Ag2CdSnTeS2Se [Cm, monoclinic], [010] axis strained uniaxially by -1.2% by HSE06 hybrid DFT -> cell parameter a 8.636 Å, unit-cell parameter b 8.207 Å, length of lattice vector c 7.559 Å, mass per unit volume 5.393 g/cc, avg. NN distance rNN 2.535 Å, minimum first-shell coordination distance d_min of S 2.436 Å
Pb2Se3 [C2/c, monoclinic] by DFT (PBEsol) -> cell parameter a 9.913 Å, unit-cell parameter b 6.452 Å, length of lattice vector c 8.968 Å, mass per unit volume 8.038 g/cc, avg. NN distance rNN 2.756 Å, conventional-cell β 110.2 degrees
Mn2Rh3Ge [P-3m1] by DFT (PBEsol) -> cell parameter a 4.234 Å, length of lattice vector c 5.200 Å, mass per unit volume 10.10 g/cc, avg. NN distance rNN 2.586 Å, minimum first-shell coordination distance d_min of Rh 2.584 Å, distance from rhodium to the furthest atom in its first coordination sphere 2.610 Å
In4Al2PAs5 [P3m1, trigonal] by r2SCAN meta-GGA -> cell parameter a 4.180 Å, length of lattice vector c 20.67 Å
SrMnSb2 [P4/nmm, tetragonal], +0.75% (001) biaxial strain by r2SCAN meta-GGA -> cell parameter a 4.439 Å, length of lattice vector c 11.64 Å, mass per unit volume 5.591 g/cc, avg. NN distance rNN 3.028 Å, minimum first-shell coordination distance d_min of Sr 3.442 Å, distance from strontium to the furthest atom in its first coordination sphere 3.885 Å
CsPbCO3F [P-6m2, hexagonal] by HSE06 hybrid DFT -> cell parameter a 5.444 Å, length of lattice vector c 4.997 Å, mass per unit volume 5.426 g/cc, avg. NN distance rNN 1.894 Å; vs experiment: a = 5.393, c = 5.116 Å (single crystal, 213 K, single-crystal X-ray diffraction)
Hf5C4O [R-3m] by r2SCAN meta-GGA -> cell parameter a 3.281 Å, length of lattice vector c 39.94 Å, mass per unit volume 12.79 g/cc, avg. NN distance rNN 2.271 Å
HfTaSe2Te2 [Cm, monoclinic], chromium substitutional on tantalum (Cr_Ta), x_Cr = 16.7% by r2SCAN+rVV10 -> cell parameter a 14.57 Å, unit-cell parameter b 3.728 Å, length of lattice vector c 6.456 Å, mean distance between the dopant and its 6 nearest neighbours 2.667 Å, ΔV_atom/V_atom 0.571 %
SrMg2N2 [P-3m1, trigonal], [1-100] axis strained uniaxially by -1.5% by r2SCAN meta-GGA -> cell parameter a 3.573 Å, length of lattice vector c 6.368 Å, mass per unit volume 3.839 g/cc, avg. NN distance rNN 2.253 Å, minimum first-shell coordination distance d_min of N 2.137 Å, distance from nitrogen to the furthest atom in its first coordination sphere 2.225 Å; vs experiment: unstrained SrMg2N2 (P-3m1): a = 3.622, c = 6.359 Å
Ca3Cu2O5 [Immm, orthorhombic] by r2SCAN meta-GGA -> cell parameter a 3.221 Å, unit-cell parameter b 3.809 Å, length of lattice vector c 19.85 Å, mass per unit volume 4.463 g/cc, avg. NN distance rNN 2.057 Å
ordered Mg0.75Cd0.25O [Cmmm, orthorhombic], gallium substitutional on cadmium (Ga_Cd), 1/4 substitution by r2SCAN meta-GGA -> cell parameter a 6.161 Å, unit-cell parameter b 8.691 Å, length of lattice vector c 3.074 Å, mean distance between the dopant and its 6 nearest neighbours 2.087 Å, ΔV_atom/V_atom -0.603 %
Cu2Al2SeSTe2 [C2, monoclinic] by r2SCAN meta-GGA -> cell parameter a 12.69 Å, unit-cell parameter b 5.762 Å, length of lattice vector c 5.756 Å, mass per unit volume 4.833 g/cc, avg. NN distance rNN 2.391 Å, conventional-cell β 116.6 degrees
Cs2I3BrF2 [I4mm, tetragonal] by r2SCAN meta-GGA -> cell parameter a 6.180 Å, length of lattice vector c 15.91 Å, mass per unit volume 4.179 g/cc, avg. NN distance rNN 2.604 Å
RuRh8 [I4/mmm, tetragonal] by r2SCAN meta-GGA -> cell parameter a 8.069 Å, length of lattice vector c 3.799 Å, mass per unit volume 12.41 g/cc, avg. NN distance rNN 2.660 Å, minimum first-shell coordination distance d_min of Rh 2.646 Å, distance from rhodium to the furthest atom in its first coordination sphere 2.732 Å
ZrSiO4 [I4_1/amd, tetragonal] by r2SCAN+D3 -> cell parameter a 6.607 Å, length of lattice vector c 5.980 Å; vs experiment: a = 6.606, c = 5.98 Å (single crystal)
Mg4LaZn [Pmma, orthorhombic] by DFT (PBEsol) -> cell parameter a 8.357 Å, unit-cell parameter b 4.408 Å, length of lattice vector c 7.702 Å, mass per unit volume 3.529 g/cc, avg. NN distance rNN 2.838 Å
La2BiFeO6 [R3, rhombohedral] by HSE06 hybrid DFT -> cell parameter a 5.896 Å, length of lattice vector c 15.05 Å
LuScB2O6 [R-3, rhombohedral], [0001] axis strained uniaxially by -0.5% by HSE06 hybrid DFT -> cell parameter a 4.841 Å, length of lattice vector c 15.73 Å, mass per unit volume 5.266 g/cc, avg. NN distance rNN 1.536 Å, minimum first-shell coordination distance d_min of Sc 2.120 Å, distance from scandium to the furthest atom in its first coordination sphere 2.120 Å
KBiSeTe [R3m, rhombohedral], chlorine substitutional on selenium (Cl_Se), 1/7 substitution by r2SCAN meta-GGA -> cell parameter a 4.496 Å, length of lattice vector c 23.51 Å, mean distance between the dopant and its 6 nearest neighbours 3.239 Å, ΔV_atom/V_atom 1.556 %